Simulation summary

crystal & space group & system & method & result & observed \\
\hline
chalcopyrite zinc tin diphosphide & - & biaxially strained by +2% in the (001) plane & HSE06 & theoretical band gap 1.50 eV & unstrained ZnSnP2 (I-42d): band gap = 1.45 eV (298 K) \\
orthorhombic Ni4Zr2ScSi4 & Immm, No. 71 & - & r2SCAN & unscreened plasma energy of free electrons 2.36 eV; least unscreened plasma energy over polarisations 1.68 eV; lowest plasmon 18.06 eV; sunlight absorbed by an opaque piece 49 %; daylight through a 10 nm film 24 %; width of hyperbolic range 0.00 eV & - \\
triclinic CrTiO8S & P1, No. 1 & - & HSE06 & theoretical band gap 3.08 eV & - \\
rhombohedral HgCsN3O6 & R3, No. 146 & under biaxial strain of -4.5% in the (0001) plane, other dimensions fixed & rSCAN & theoretical band gap 1.69 eV & - \\
monoclinic CoMg3La & P21/m, No. 11 & - & r2SCAN & nearest neighbours (La–Co) 2.28 Å; nearest neighbours (Mg–Co) 2.70 Å & - \\
beta-NaS & P63/mmc & - & PBE0@PBE & theoretical band gap 3.08 eV & - \\
pyrochlore lanthanum stannate & - & - & r2SCAN & strongest Raman line 292 cm-1; strongest Raman line percent of area 49; strongest Raman line efficiency 180 ×10⁻⁹ per cm per sr; total Raman efficiency 370 ×10⁻⁹ per cm per sr; mean electronic permittivity 4.19 & - \\
monoclinic Pb2K2TeS2 & C2/m, No. 12 & - & r2SCAN+rVV10 & energy above hull 134 meV/atom; cohesive energy 3.18 eV/atom; density 4.63 g/cm³; formation energy with spin-orbit coupling -0.748 eV/atom & - \\
rhombohedral Ru9ScY2 & R-3m, No. 166 & - & r2SCAN & net moment 0.34 μB/atom & - \\
monoclinic La23RuO48 & Pm, No. 6 & (021) facet & r2SCAN & surface energy 0.72 J/m2 & - \\
cubic SnNiCoSc & F-43m, No. 216 & - & r2SCAN & sizes of spin moments (with spin-orbit coupling, Co) 1.58 μB; sizes of spin moments (with spin-orbit coupling, Ni) 0.57 μB; net spin moment (with spin-orbit coupling) 1.97 μB per formula unit & - \\
monoclinic LuNO5H2 & P21, No. 4 & - & r2SCAN+rVV10 & theoretical least direct gap 4.12 eV & - \\
cubic GaZnScY & F-43m, No. 216 & - & r2SCAN & wavelength (dip in reflectance) 470 nm; reflectance (dip in reflectance) 49 % & - \\
Ba2Ca(BO3)2 & C2/m & - & a hybrid's calculation of manganese's light (HSE06 ΔSCF on r2SCAN+U's structure, scaled to measurement) & energy of Mn²⁺'s emission 2.051 eV & - \\
Sr2Mn2O5 & Cmmm & - & r2SCAN+U & energy of formation -2.54 eV/atom & - \\
orthorhombic CuAsTe & Pnma, No. 62 & neutral point defect V_{Cu}, in the copper-rich limit & r2SCAN & defect formation energy 0.34 eV & - \\